Computed values

Compound  Space group  System  Functional  Remark  Result  measured
CaSO<sub>3</sub>  Pnma, #62  -  PBE  -  theoretical density 2.78 g/cm^3; formation energy with respect to competing phases 86 meV per atom; cohesive energy (E<sub>coh</sub>) 4.96 eV per atom  -
RhCr<sub>3</sub>S<sub>6</sub>  P-1, #2  -  PBE  -  magnetization M 0.0 Bohr magnetons per atom  -
TlBe2F5  P4132  -  an optimally tuned hybrid (PBE-based, with a spin-orbit correction)  -  excess of the minimum direct energy gap over E<sub>g</sub> as predicted by the optimally tuned hybrid 0.03 eV  -
SiC: 4H-SiC with 1 B, 2 C and 1 N added, and 1 Si removed, in charge state +1, structure 5489c9  -  -  Ours   (PBEsol)  -  E<sub>rel</sub> (start = 0) 0.16 eV  -
L12 Al<sub>3</sub>Sc  -  cell parameters taken from ScGa<sub>3</sub>  PBEsol  doubtful  Fermi-surface average of v<sub>F</sub> 7.325 10⁵ m/s  -
IrRb<sub>2</sub>N<sub>2</sub>  P-3m1, #164  -  r²SCAN  -  theoretical density 5.20 g/cm^3; cohesive energy (E<sub>coh</sub>) 3.74 eV per atom; electronic DOS g(E<sub>F</sub>) 0.19 per eV per atom  -
AlB<sub>2</sub>N<sub>2</sub>P  P3m1, #156  -  LAK  -  theoretical direct band gap 1.982 eV  -
BOF  Pmc2<sub>1</sub>, #26  -  r2SCAN+rVV10  -  magnetization M 0.0 Bohr magnetons per atom  -
hexagonal Li3P  P63/mmc  -2% biaxial strain in the (0001) plane  PBEsol  doubtful  average κ<sub>L</sub> at 300 K 4.179 W m-1 K-1; phonon thermal conductivity perpendicular to the c-axis at 300 K 4.299 W m-1 K-1; phonon thermal conductivity along the c-axis at 300 K 3.938 W m-1 K-1; isotropic average of the lattice thermal conductivity tensor at 300 K in the absence of isotopic disorder 4.199 W m-1 K-1  -
Cd<sub>2</sub>PdNa  Fm-3m, #225  -  r²SCAN  -  magnetization M 0.0 Bohr magnetons per atom  -
NaNH<sub>7</sub>B  Cc, #9  -  r²SCAN  -  theoretical density 0.90 g/cm^3; formation energy with respect to competing phases 13 meV per atom; cohesive energy (E<sub>coh</sub>) 3.19 eV per atom  -
L12 InPt<sub>3</sub>  Pm-3m, #221  -  PBE  -  density of states N(E) averaged over approximately E<sub>F</sub> ± 0.2 eV 0.778 states/eV per atom; Fermi-surface average of v<sub>F</sub> 3.863 10⁵ m/s; G<sub>H</sub> 62.78 GPa; Young's modulus (Voigt–Reuss–Hill average) 170.1 GPa; stiffness matrix element C11 252.4 GPa; stiffness matrix element C12 166.2 GPa  -
BN  P-6m2, #187  +3% (0001) biaxial strain  rev-vdW-DF2  -  mean atomic volume 9 A^3/atom  unstrained BN (F-43m): volume 5.91 Å³/atom (diffraction)
face-centered cubic Ir  -  neutral monovacancy (V<sub>Ir</sub>), supercell of 36 atoms  r²SCAN  -  average nearest-neighbor outward relaxation at the defect site -0.032 Å; maximum host-atom displacement 0.034 Å  -
CuNi<sub>3</sub>Li<sub>2</sub>Si<sub>2</sub>  P-4m2, #115  -  r²SCAN  -  magnetization M 0.0 Bohr magnetons per atom  -
AlCu<sub>2</sub>  Fddd, #70  -  r²SCAN  -  formation energy -0.2 eV per atom  AlCu2 (γ): formation enthalpy -68.9 kJ/mol